Calculated properties

[r2SCAN + spin-orbit coupling] CoPt (C2/m): MAE per unit volume = 7.27 MJ/m³, magnetocrystalline anisotropy energy = 1.2 meV per magnetic atom, magnetocrystalline anisotropy field μ₀H_A = 17 T, magnetic hardness parameter κ = 2.81, upper bound on (BH)_max = 230 kJ/m³, spin part of the magnetisation = 1.07 T [experimental value: CoPt (L1_0, P4/mmm): saturation magnetisation 1.01 T; CoPt (P4/mmm): magnetic anisotropy constant 4.9 MJ/m³]
[r2SCAN + spin-orbit coupling] FePd7Cu4 (P-3m1): MAE per unit volume = -0.36 MJ/m³, magnetocrystalline anisotropy energy = -0.37 meV per magnetic atom
[r2SCAN + spin-orbit coupling] YBi2MnO6 (P1): MAE per unit volume = 0.85 MJ/m³, magnetocrystalline anisotropy energy = 0.77 meV per magnetic atom, magnetocrystalline anisotropy field μ₀H_A = 6.6 T, magnetic hardness parameter κ = 3.21, upper bound on (BH)_max = 20 kJ/m³, spin part of the magnetisation = 0.32 T
[r2SCAN + spin-orbit coupling] MgMnSc2O6 (R-3): MAE per unit volume = -0.055 MJ/m³, magnetocrystalline anisotropy energy = -0.036 meV per magnetic atom, spin part of the magnetisation = 0.33 T
[r2SCAN + spin-orbit coupling] Nb6CoRu (Pm-3): MAE per unit volume = 0.087 MJ/m³, magnetocrystalline anisotropy energy = 0.072 meV per magnetic atom
[r2SCAN + spin-orbit coupling] Tl2ReBr6 (Fm-3m): MAE per unit volume = 0.21 MJ/m³, magnetocrystalline anisotropy energy = 0.35 meV per magnetic atom
[r2SCAN + spin-orbit coupling] Cr2PtN (Pmmn): MAE per unit volume = 4.08 MJ/m³, magnetocrystalline anisotropy energy = 0.60 meV per magnetic atom
[r2SCAN + spin-orbit coupling] ordered Hf0.2Ti0.8Mn (P4/mmm): MAE per unit volume = 4.75 MJ/m³, magnetocrystalline anisotropy energy = 0.89 meV per magnetic atom, magnetocrystalline anisotropy field μ₀H_A = 22 T, magnetic hardness parameter κ = 4.43, upper bound on (BH)_max = 61 kJ/m³, spin part of the magnetisation = 0.55 T
[r2SCAN + spin-orbit coupling] Fe2RuZnN (P4/mmm): MAE per unit volume = 2.29 MJ/m³, magnetocrystalline anisotropy energy = 0.41 meV per magnetic atom
[r2SCAN + spin-orbit coupling] Ni4Sn (Imma): MAE per unit volume = 0.15 MJ/m³, magnetocrystalline anisotropy energy = 0.014 meV per magnetic atom, magnetocrystalline anisotropy field μ₀H_A = 1.3 T, magnetic hardness parameter κ = 1.51, spin part of the magnetisation = 0.28 T
[r2SCAN + spin-orbit coupling] MnIr4CuGa2 (P4/mmm): MAE per unit volume = 0.23 MJ/m³, magnetocrystalline anisotropy energy = 0.15 meV per magnetic atom
[r2SCAN + spin-orbit coupling] Y3FeCo8 (R-3m): MAE per unit volume = 1.78 MJ/m³, magnetocrystalline anisotropy energy = 0.22 meV per magnetic atom, magnetocrystalline anisotropy field μ₀H_A = 5.2 T, magnetic hardness parameter κ = 1.74, upper bound on (BH)_max = 148 kJ/m³, spin part of the magnetisation = 0.86 T
[r2SCAN + spin-orbit coupling] MnTiGeO6 (P42nm): MAE per unit volume = -0.14 MJ/m³, magnetocrystalline anisotropy energy = -0.076 meV per magnetic atom, spin part of the magnetisation = 0.40 T
[r2SCAN + spin-orbit coupling] Ti2FeCo3 (P-3m1): MAE per unit volume = 0.16 MJ/m³, magnetocrystalline anisotropy energy = 0.019 meV per magnetic atom, magnetic hardness parameter κ = 0.44, upper bound on (BH)_max = 192 kJ/m³, spin part of the magnetisation = 1.00 T
[r2SCAN + spin-orbit coupling] CrPd9Cu2 (P4/mmm): MAE per unit volume = -0.35 MJ/m³, magnetocrystalline anisotropy energy = -0.37 meV per magnetic atom
[r2SCAN + spin-orbit coupling] BaCoN3 (Cmcm): MAE per unit volume = 0.11 MJ/m³, magnetocrystalline anisotropy energy = 0.053 meV per magnetic atom
[r2SCAN + spin-orbit coupling] CaFe2Si2B (P4/mmm): MAE per unit volume = -0.46 MJ/m³, magnetocrystalline anisotropy energy = -0.12 meV per magnetic atom